{"formula": "CrMg2BiO6", "sg": "Cmcm", "xc": "r²SCAN+U", "elastic constant C11 [GPa]": 181, "elastic constant C12 [GPa]": 49.7, "elastic constant C13 [GPa]": 51.6, "elastic constant C22 [GPa]": 117, "elastic constant C23 [GPa]": 40.8, "elastic constant C33 [GPa]": 233}
{"formula": "Ni2Pd2Ti3P4", "sg": "Pm", "xc": "GGA-PBEsol", "average volume per atom [A^3/atom]": 13.9}
{"formula": "MgYRh2Ge2", "sg": "P-3m1", "xc": "DFT-LDA", "electronic density of states near the Fermi level (within about 0.2 eV) [states/eV per atom]": 0.426}
{"formula": "RhPtTe2", "sg": "R3m", "xc": "r²SCAN+rVV10", "avg. Bader vol. (Pt) [Å^3]": 20.2, "avg. Bader vol. (Rh) [Å^3]": 17.3, "avg. Bader vol. (Te) [Å^3]": 26.2}
{"formula": "amorphous Al0.5N0.5", "case": "P incorporated on the Al site, site-averaged", "xc": "HSE06 hybrid DFT", "remark": "this method failed its lab check in oxides; a learned potential made the glass", "(2+/+) level relative to the valence band maximum [eV]": 2.19, "(2+/+) level's depth below the conduction band minimum [eV]": 1.33, "(+/0) level relative to the valence band maximum [eV]": 1.32, "(+/0) level's depth below the conduction band minimum [eV]": 2.20, "(2+/0) level relative to the valence band maximum [eV]": 1.75, "(2+/0) level's depth below the conduction band minimum [eV]": 1.76}
{"formula": "Mn0.25Zn0.75S", "sg": "F-43m", "case": "random substitutional alloy", "xc": "r2SCAN meta-GGA", "mixing enthalpy ΔH_mix [meV atom⁻¹]": 12.3, "regular-solution coefficient of the mixing energy [eV per shared site]": 0.131, "mass per unit volume [g/cc]": 3.92}
{"formula": "amorphous Y35Si30B20Al15 oxide", "xc": "r²SCAN+rVV10", "remark": "a learned potential made the glass; this method failed its lab check; its conductivities tend to be low", "AF thermal conductivity at 600 K [W/(m K)]": 0.855}
{"formula": "Zn3Ni4Mn", "sg": "R-3m", "xc": "r2SCAN meta-GGA", "optical absorption per unit volume of a small spherical particle in water between 400 and 700 nm [μm²/μm³]": 20, "optical absorption per unit volume of a small spherical particle in water between 700 and 1350 nm [μm²/μm³]": 6.5}
{"formula": "Au3Pd4Fe", "sg": "P4/mmm", "xc": "r2SCAN meta-GGA", "bulk modulus K [GPa]": 169}
{"formula": "InCu4La", "sg": "F-43m", "case": "-1% equibiaxial strain in (001)", "xc": "HSE06 hybrid DFT", "total energy per atom referenced to zero strain [meV atom⁻¹]": 1.369, "mean in-plane normal stress in the tension-positive convention [GPa]": -1.297}
{"formula": "Bi2CaS4", "sg": "I422", "xc": "PBEsol0", "computed Eg (direct) [eV]": 2.002}
{"formula": "Bi4As2Te3", "sg": "P-3m1", "xc": "r²SCAN+D4", "bulk modulus K [GPa]": 36}
{"formula": "ZrSeS", "sg": "P21/m", "xc": "r²SCAN+rVV10", "centroid of the Zr-projected phonon DOS [cm^-1]": 152, "centroid of the Se-projected phonon DOS [cm^-1]": 149, "centroid of the S-projected phonon DOS [cm^-1]": 250}
{"formula": "TeO2", "sg": "Fdd2", "case": "pressure: 5 GPa", "xc": "GGA-PBEsol", "remark": "doubtful: it relaxed to a cell whose proportions differ from the given one's by over 8%", "average volume per atom [A^3/atom]": 13.8, "experiment": "TeO2 (P41212) at ambient pressure: volume = 14.66 Å³/atom (diffraction)"}
{"formula": "AuGd2", "sg": "Pnma", "xc": "r2SCAN meta-GGA", "formation energy from the elements [eV atom⁻¹]": -0.62}
{"formula": "Hf5Ge3 on AlN(0001)", "xc": "r²SCAN with HSE06 band edges", "remark": "this method failed its lab check", "φBn [eV]": 1.86, "φBp [eV]": 3.75}